Task: estimate the r2SCAN with HSE06 band edges result for crystalline Au in contact with a-ZrO₂, with 7 interfacial O atoms per nm² (remark: a learned potential made the glass; doubtful).
Answer: Φ_Bp 1.154 eV

Q: What does GGA-PBEsol give for MnAlSi (space group P4/nmm)?
A: The magnetic moment per atom is 0.00 μB/atom.

Task: estimate the SCAN result for BaBe₂P₂ (space group I4/mmm).
Answer: computed energy band gap 0.42 eV

Task: estimate the r2SCAN+rVV10 result for CaGa2Te4 (space group Cccm).
Answer: centroid of the Ca-projected phonon DOS 117 1/cm, centroid of the Ga-projected phonon DOS 162 1/cm and centroid of the Te-projected phonon DOS 101 1/cm

Q: What does a hybrid's calculation of manganese's light (HSE06 ΔSCF on r2SCAN+U's structure, scaled to measurement) give for Ca3Zn3Te2O12 (space group Ia-3d) (ion: Mn2+, site: Ca)?
A: The Mn²⁺ emission energy is 2.04 eV.

Q: What does r2SCAN meta-GGA give for DyPt₄In (space group F4̄3m)?
A: The lightness (L*) is 81, the a* coordinate in CIELAB color space is -6, the b* is 3 and the C* is 7.

Task: estimate the r2SCAN meta-GGA result for CaHfV₂O₈ (space group I4̄m2) (remark: signs depend on the cell's orientation).
Answer: ionic part of the EO coefficient r13 3.45 pm/V and ionic part of the EO coefficient r51 2.27 pm/V

Task: estimate the HSE06 hybrid DFT result for P₂Te₄O₁₃ (space group P2₁/c).
Answer: computed monolayer band gap 4.51 eV

Task: estimate the r2SCAN+rVV10 result for Cs₃Ba₂PaS₆ (space group C2/m).
Answer: m*_DOS (electrons) 17 m_e, effective conduction band density of states (300 K) 1.8e+21 cm⁻³, ΔE to next CB 0.16 eV, hole eff. mass 2.9 m_e, m_h* (DOS) 8.1 m_e and hole effective density of states (Nv) at room temperature 5.8e+20 cm⁻³

Q: What does r2SCAN+U give for CuNiAuO₄ (space group Imma) (remark: without LO-TO splitting)?
A: The highest optical phonon frequency at Γ is 572 1/cm.

Q: What does GGA-PBEsol give for CsBa₂TaO₅ (space group Immm)?
A: The incompressibility is 89 GPa.

Task: estimate the optPBE-vdW result for a neutral Pt vacancy (VPt) (site 5 of 5) in MoCoPt₁₄ (space group P4/mmm) (32-atom cell).
Answer: DOS within ~0.4 eV of E_F 1.196 states/eV per atom, spin polarization near the Fermi level -10.02 %, total spin moment per cell 6.114 Bohr magnetons and maximum spin magnetic moment on a single atom 2.046 Bohr magnetons